Within rev-vdW-DF2, BiZnPTe (R-3m) ((0001)-plane biaxial strain: -0.5%) is found to have an atomic volume of 25.9 Å3/atom. CuCrTiS4 (P2) was studied in r²SCAN shifted to the HSE06 gap, where its calculated optical absorption onset relative to Eg equals 0.13 eV, its lowest photon energy with direct absorption coefficient α_dir ≥ 10 μm⁻¹ equals 1.49 eV, its coefficient of direct absorption for 589 nm light equals 39 per μm and its ideal solar cell efficiency for a 0.5 μm thick absorber with direct absorption only equals 28.1 %. Within r²SCAN, Pd5Ag4 (I4/mmm) is found to have an atomic volume of 15.9 Å3/atom. Within r²SCAN, Sc5Pd2H6 (I4/mmm) is found to have an atomic volume of 11.7 Å3/atom. Within DD-RSH-CAM, C on As's site in AgGa3As2Se2 (P-4m2) is found to have an ε(0/−1) − Ev of 0.05 eV and an Ec − ε(0/−1) of 1.14 eV. Within r²SCAN and r²SCAN+rVV10, spinel Ho2CdS4 is found to have a high-frequency dielectric constant ε∞ of 5.61, an ionic contribution to the dielectric constant of 7.44, a refr. index of 2.37, a birefringence δ of 0.000, a sub-gap reflectivity R of 0.165 and an αel of 25.0 Å³ per formula unit. Co3Ag (Pmmn) was studied in HSE06, where its calculated band gap equals 0.00 eV. HfSiO4 (I41/amd) (+1% biaxial strain in the (001) plane) was studied in r²SCAN, where its lowest ω_opt(Γ) (< 0 if imaginary) equals 154.2 1/cm, its mean clamped-ion dielectric constant equals 3.698, its zero-frequency electronic refractive index (directional average) equals 1.923 and its refractive index difference ne − no equals 0.059. Measurements on unstrained HfSiO4 (phase not stated) find an electronic permittivity of 3.8. Within r²SCAN, Ta6MoPd (I4/mmm) is found to have an atomic volume of 17.3 Å3/atom. Within EAM (force field), TaNiCu4 (F-43m) (at the lattice parameters of TaPtCu4) (remark: without LO-TO splitting) is found to have a highest phonon wavenumber at q = 0 (without LO–TO splitting) of 408 1/cm. Within r²SCAN, EuInGe2O7 (C2) is found to have an atomic volume of 13.7 Å3/atom. Within r²SCAN, In4AlP4Sb (Imm2) is found to have a lowest ω_opt(Γ) (< 0 if imaginary) of 39.36 1/cm, an isotropic average of the lattice thermal conductivity tensor at room temperature of 13.52 W/mK and a Tr(κL)/3 at room temperature with zero isotopic mass variance of 13.57 W/mK. Within r²SCAN, Nb6SnTe (Pm-3) is found to have a Nb 4d projected DOS at the Fermi level (states/eV per Nb atom) of 0.39, a Sn 5s projected DOS at the Fermi level (states/eV per Sn atom) of 0.009, a Sn 5p projected DOS at the Fermi level (states/eV per Sn atom) of 0.051, a Te 5s projected DOS at the Fermi level (states/eV per Te atom) of 0.003 and a Te 5p projected DOS at the Fermi level (states/eV per Te atom) of 0.026. Ga_Si (next to 3 Co, 3 Mo, 1 Ru and 3 Si) in Mo3RuCo2Si3 (P3m1) (site fraction 1/12) was studied in r²SCAN, where its average DOS within approximately ±0.4 eV of the Fermi level equals 0.538 states/eV per atom. Sr4SmAsS4 (I4/m) was studied in r²SCAN+rVV10, where its heat of formation equals -2.30 eV per atom. The dilute limit of Pd doping in antiperovskite Sc3InN (Pm-3m) was studied in r²SCAN (remark: it replaces In; with a chemical potential of -1.95 eV for the replaced atom), where its ΔH_sol (elemental solute reference) equals -1.95 eV. Within r²SCAN, Ti2VMn5B2 (P4/mbm) is found to have a boron 2p occupation number per atom of 2.8 and a normalized first moment of the occupied B 2p projected density of states about EF of -3.79 eV. Within r²SCAN+U, the (010) surface of β-Mn2V2O7 (C2/m) (ending in Mn over 2 O, from the bulk band edges) is found to have a conduction band minimum below the vacuum level of 4.43 eV. Experiment gives Mn2V2O7 (phase not stated) a surface electron affinity of 3.9 eV (film, n-type, undoped, UPS and optical gap). Within r²SCAN, K2BaS12O12 (P2/c) is found to have a potassium 3p occupation number per atom of 6.0, an occupied K 3p band center relative to the valence band maximum of -11.96 eV, a barium 5p occupation number per atom of 6.0, an occupied Ba 5p band center relative to the valence band maximum of -10.82 eV, a sulfur 3p occupation number per atom of 3.1 and an occupied S 3p band center relative to the valence band maximum of -3.33 eV. YNiGa (P-62m) was studied in r²SCAN, where its CIE L* equals 79, its a* equals -5, its CIELAB b* (+ yellow, − blue) equals 4 and its chroma in the CIE L*a*b* colour space equals 6. MnP-type FeAs (Pnma) was studied in r²SCAN+SOC, where its orbital magnetic moment of iron with spins along the b axis equals 0.047 μ_B. Mg2Zn3SeS4 (I-4m2) was studied in r²SCAN, where its atomic volume equals 21.4 Å3/atom. Within PBE0, CuSiO3 (Pmma) (-2.4% (001) biaxial strain, out-of-plane dimension fixed) (remark: not the ground state) is found to have a magnetic moment per atom of 0.20 Bohr magnetons per atom. TaW2N3 (R32) was studied in PBEsol, where its average DOS within approximately ±0.2 eV of the Fermi level equals 0.443 states/eV per atom, its isotropic shear modulus μ (Hill approximation) equals 208.7 GPa, its Hill Young's modulus EH equals 531.7 GPa, its elastic tensor component C11 equals 677.8 GPa, its elastic tensor component C12 equals 207.1 GPa and its elastic tensor component C13 equals 246.5 GPa. Within r²SCAN+rVV10 shifted to the HSE06 gap, TlPb2LaBr8 (P2/m) is found to have a n(589 nm) at 24° from c of 2.11, a refractive index at 589 nm for light polarized at 25° to a of 2.14 and an index of refraction for b-polarized light (589 nm) of 2.17. MgGa2Se4 (I-42m) (on the lattice of MgAl2Se4) was studied in HSE06, where its calculated band gap equals 2.21 eV. In the lab, unstrained MgGa2Se4 (defect chalcopyrite-like, tetragonal, I-4) shows a band gap of 2.96 eV (powder, 300 K, UV-Vis-NIR diffuse reflectance). Within r²SCAN, a (01-15)-oriented surface of rhombohedral K2Sn2O3 (R-3m) (terminated by a half-occupied layer of KO, with Sn beneath) is found to have an empty surface state depth below EC of 1.05 eV and an isotropic surface stress f (tensile positive) of 0.1 N/m. Within HSE06, Gd4CoI5 (P-1) is found to have a calculated minimum direct energy gap of 0.31 eV. KTcP (P4/nmm) was studied in r²SCAN+rVV10, where its imaginary dielectric function ε2 (interband only) at 0.5 eV equals 21, its imaginary dielectric function ε2 (interband only) at 0.75 eV equals 18, its imaginary dielectric function ε2 (interband only) at 1 eV equals 17, its imaginary dielectric function ε2 (interband only) at 1.25 eV equals 11, its imaginary dielectric function ε2 (interband only) at 1.5 eV equals 6.7 and its imaginary dielectric function ε2 (interband only) at 2 eV equals 4.3. TbNi2Si2 (I4/mmm) was studied in r²SCAN, where its ρ × λ (worst axis) equals 11.7 ×10⁻¹⁶ Ω m². Within r²SCAN, CaLa2YIr (P4/mmm) is found to have a principal component of the electric field gradient at the yttrium site of -15.6 ×10²¹ V/m² and an asymmetry parameter of the electric field gradient at Y of 0.00. Within PBEsol+SOC, Y2ScTiO6 (R-3) is found to have a maximum local spin moment of 0.690 μ_B and a highest atom-resolved orbital moment mL in absolute value of 0.006 μ_B.